First-principles data

SnCu$_2$BeTe$_4$ in No. 121
functional: PBEsol
density of states within about 0.2 eV of the Fermi level: 0.156 states/eV per atom

ZnAuPt$_2$Ba$_4$ in No. 187, +0.8% biaxial strain in the (11-20) plane
functional: r2SCAN+SOC
density of states within about 0.2 eV of the Fermi level: 0.699 states/eV per atom

(001)-oriented Mo$_5$Nb$_6$Ge surface in No. 71, 20.3 Å film
functional: r2SCAN
density of states within about 0.2 eV of the Fermi level: 0.703 states/eV per atom

Co2NiMgN in P4/mmm
functional: WC
density of states within about 0.2 eV of the Fermi level: 0.916 states/eV per atom
spin polarisation near the Fermi level: -34.67 %
largest spin moment on one atom: 0.944 μB

LaNiBi2 in P4/nmm
functional: MS2
density of states within about 0.2 eV of the Fermi level: 0.643 states/eV per atom

MnCoGa in I4mm, (110) surface, 10.4 Å film
functional: HSEsol
remark: doubtful: the run may have ended in a false, metastable or unconverged electronic or spin state
density of states within about 0.2 eV of the Fermi level: 0.253 states/eV per atom
spin polarisation near the Fermi level: 29.80 %
largest spin moment on one atom: 3.945 μB

Ag$_2$S$_3$ in No. 166, at 7.5 GPa
functional: LDA
density of states within about 0.2 eV of the Fermi level: 0.407 states/eV per atom

HfTi$_2$N$_3$ in No. 71
functional: MS-B86bl
density of states within about 0.2 eV of the Fermi level: 0.404 states/eV per atom

Sn$_2$Zr$_5$C$_3$ in No. 166, on the lattice of Zr5Zn2C3
functional: HSE06
density of states within about 0.2 eV of the Fermi level: 0.237 states/eV per atom

InNiIrMg in No. 216
functional: rSCAN
density of states within about 0.2 eV of the Fermi level: 0.462 states/eV per atom
mean Fermi velocity: 5.177 10⁵ m/s

L21 GaFe$_2$Ti, -1.5% biaxial strain in the (001) plane
functional: PBEsol
remark: doubtful: the cells may differ in a second way, such as a distortion that only some of them made, so their differences needn't come from the stated change
density of states within about 0.2 eV of the Fermi level: 0.859 states/eV per atom

(110)-oriented NiPd$_2$ surface in No. 71, 10.8 Å film
functional: WC
density of states within about 0.2 eV of the Fermi level: 1.643 states/eV per atom
spin polarisation near the Fermi level: -79.94 %
largest spin moment on one atom: 0.977 μB

InPd$_2$Ti$_2$ in No. 127
functional: HSE06
density of states within about 0.2 eV of the Fermi level: 0.418 states/eV per atom

ZrRhGa in P-62m, (10-10) surface, 18.7 Å film
functional: HSE06
density of states within about 0.2 eV of the Fermi level: 0.474 states/eV per atom

Zn$_2$AuMgSe$_4$ in No. 121, -1.2% biaxial strain in the (001) plane
functional: HSE06
density of states within about 0.2 eV of the Fermi level: 0.472 states/eV per atom
energy relative to the unstrained cell: 1.038 meV/atom
mean in-plane stress, positive in tension: -0.653 GPa

PdCuMg$_4$Ge$_2$ in No. 187, +2% uniaxial strain along [1-100]
functional: WC
density of states within about 0.2 eV of the Fermi level: 0.341 states/eV per atom

AgAu in No. 59
functional: PBEsol
density of states within about 0.2 eV of the Fermi level: 0.255 states/eV per atom
mean Fermi velocity: 11.31 10⁵ m/s
Drude plasma energy (mean over directions): 8.317 eV
resistivity times mean free path, ρλ (mean over directions): 8.892 10⁻¹⁶ Ω m²
observed: Au0.5Ag0.5 (alloy, Fm-3m): plasma energy = 9.02 eV (film, Drude term of a Drude plus two-critical-point model)

(100)-oriented TiHfSi surface in No. 129, 11.2 Å film
functional: r2SCAN
density of states within about 0.2 eV of the Fermi level: 1.002 states/eV per atom

Ru$_2$ZrHfSb$_2$ in No. 115
functional: optB88-vdW
density of states within about 0.2 eV of the Fermi level: 1.366 states/eV per atom
shear modulus (Hill average): 41.65 GPa
Young's modulus (Hill average): 113.5 GPa
elastic constant C11: 191.2 GPa
elastic constant C12: 118.8 GPa
elastic constant C13: 101.8 GPa

PtRu$_4$Ti in No. 216, on the lattice of TiCo4Pt
functional: r2SCAN+SOC
density of states within about 0.2 eV of the Fermi level: 1.184 states/eV per atom

Pt$_2$CoSc$_3$ in No. 123
functional: LDA
density of states within about 0.2 eV of the Fermi level: 0.632 states/eV per atom
spin polarisation near the Fermi level: -4.48 %
largest spin moment on one atom: 0.346 μB

copper aluminum ditelluride (CuAlTe$_2$) in No. 160
functional: PBEsol
density of states within about 0.2 eV of the Fermi level: 0.095 states/eV per atom
shear modulus (Hill average): 20.67 GPa
Young's modulus (Hill average): 55.17 GPa
elastic constant C11: 87.87 GPa
elastic constant C12: 49.74 GPa
elastic constant C13: 31.88 GPa

CuPt$_5$Si in No. 123
functional: r2SCAN+SOC
density of states within about 0.2 eV of the Fermi level: 0.708 states/eV per atom

AuBa$_2$LiAs$_2$ in No. 187
functional: r2SCAN
density of states within about 0.2 eV of the Fermi level: 0.024 states/eV per atom
shear modulus (Hill average): 31.56 GPa
Young's modulus (Hill average): 77.55 GPa
elastic constant C11: 101.5 GPa
elastic constant C12: 30.77 GPa
elastic constant C13: 24.43 GPa

CuGeBiTe in No. 160
functional: r2SCAN+D3(BJ)-ATM
density of states within about 0.2 eV of the Fermi level: 0.154 states/eV per atom
mean Fermi velocity: 5.391 10⁵ m/s

Co$_2$RuNb in No. 123
functional: PBEsol
density of states within about 0.2 eV of the Fermi level: 1.026 states/eV per atom
mean Fermi velocity: 3.323 10⁵ m/s
shear modulus (Hill average): 137.1 GPa
Young's modulus (Hill average): 352.1 GPa
elastic constant C11: 389.0 GPa
elastic constant C12: 239.4 GPa

GaRh$_2$Zr in No. 225
functional: SOGGA
density of states within about 0.2 eV of the Fermi level: 0.830 states/eV per atom
mean Fermi velocity: 3.010 10⁵ m/s

barium pernitride (BaN$_2$) in No. 139
functional: rVV10
density of states within about 0.2 eV of the Fermi level: 0.605 states/eV per atom
mean Fermi velocity: 5.085 10⁵ m/s
Drude plasma energy (mean over directions): 4.933 eV
Drude plasma energy (in the basal plane): 4.155 eV
Drude plasma energy (along c): 6.202 eV
resistivity times mean free path, ρλ (mean over directions): 11.27 10⁻¹⁶ Ω m²

In$_2$NiCo$_2$ in No. 160, on the lattice of Co2NiAl2
functional: optPBE-vdW
density of states within about 0.2 eV of the Fermi level: 1.160 states/eV per atom
spin polarisation near the Fermi level: -58.87 %
largest spin moment on one atom: 0.910 μB

Ru$_2$LiP in No. 63
functional: OFR2
density of states within about 0.2 eV of the Fermi level: 0.375 states/eV per atom

Mn$_3$NbTi$_2$ in No. 123, -1.5% uniaxial strain along [001]
functional: r2SCAN
remark: doubtful: the k-mesh, or the interpolation on it, may be too coarse
density of states within about 0.2 eV of the Fermi level: 0.910 states/eV per atom

GaIn$_4$AsSb$_4$ in No. 160
functional: rMS-RPBEl
density of states within about 0.2 eV of the Fermi level: 0.049 states/eV per atom